[r2SCAN shifted to the HSE06 gap] NaMg2RhH8 (space group P-3m1): direct optical absorption onset E_onset at 1 μm⁻¹ = 3.73 eV, calculated energy difference ΔE (absorption onset minus band gap) = 0.97 eV, direct optical absorption onset E_onset at 10 μm⁻¹ = 4.86 eV, linear absorption coefficient (direct transitions, 589 nm) = 0.00 per μm, photovoltaic efficiency limit of a 0.5 μm film from direct optical transitions = 0.3 %
[r2SCAN with HSE06 band edges] B-tantala, tantalum-site zinc (Zn_Ta), in the growth environment that most promotes this defect (remark: further charges may be stable): formation energy at the VBM for charge state +2 = 2.11 eV, formation energy at the VBM for charge state +1 = 3.40 eV, formation energy at the VBM for charge state 0 = 4.95 eV, formation energy at the VBM for charge state -1 = 6.79 eV, formation energy at the VBM for charge state -3 = 9.35 eV
[DFT (LDA)] PdPtNi2GeSi (space group P4mm): D(E) averaged from about 0.4 eV below to about 0.4 eV above EF = 0.203 states/eV per atom
[r2SCAN+rVV10] B6O(10-11) with a MgPd(110) overlayer: closest atomic contact across the interface = 1.91 Å, interfacial dipole shift = -1.27 eV
[r2SCAN+rVV10] MgGeAs2(100) with an AlInN2(100) [wurtzite (11-20)] overlayer: work of separation = 1.67 J/m^2, closest atomic contact across the interface = 1.86 Å, interfacial dipole shift = 0.41 eV
[DFT (r2SCAN)] ZrTi2Cu (space group P4/mmm): reflectance (λ = 450 nm) = 56 %, reflectance (λ = 550 nm) = 59 %, reflectance (λ = 633 nm) = 58 %, reflectance (λ = 650 nm) = 59 %
[hybrid DFT (HSE06)] SnGa4S7 (space group Pc), ε_biax = +2% in the (001) plane: calculated minimum direct band gap = 3.199 eV; vs experimental value: unstrained SnGa4S7 (Pc): band gap = 3.1 eV
[r2SCAN+rVV10] FrPu2Cl6 (space group C2/m): hull distance = 56 meV atom⁻¹, ρ = 4.53 g/cm3, E_form (SOC) = -2.345 eV atom⁻¹
[DFT (r2SCAN)] YIr2CuB (space group P4/mmm): average Bader volume of Y = 13.1 Å^3, average Bader volume of Ir = 20.2 Å^3, average Bader volume of Cu = 12.6 Å^3, average Bader volume of B = 6.8 Å^3
[DFT (r2SCAN)] La4AgTe3 (space group P2/c): ΔEf = -1.41 eV atom⁻¹
[DFT (r2SCAN)] La2CoIrN (space group P4/mmm): unscreened Drude plasma energy = 3.02 eV, lowest principal unscreened plasma frequency = 2.04 eV, position of the lowest plasmon resonance = 11.09 eV, solar absorptivity of the opaque material = 45 %, visible light transmittance of a 10 nm film = 22 %, width of the hyperbolic frequency range = 0.00 eV
[DFT (r2SCAN)] KAgO2 (space group Pmmm): electron density-of-states effective mass = 1.7 m₀, effective density of states for electrons at T = 300 K = 5.7e+19 cm^-3, energy offset of the second conduction band from the first = 4.83 eV, effective mass of holes = 1.9 m₀, valence-band density-of-states effective mass = 2.0 m₀, valence-band effective DOS at 300 K = 7.2e+19 cm^-3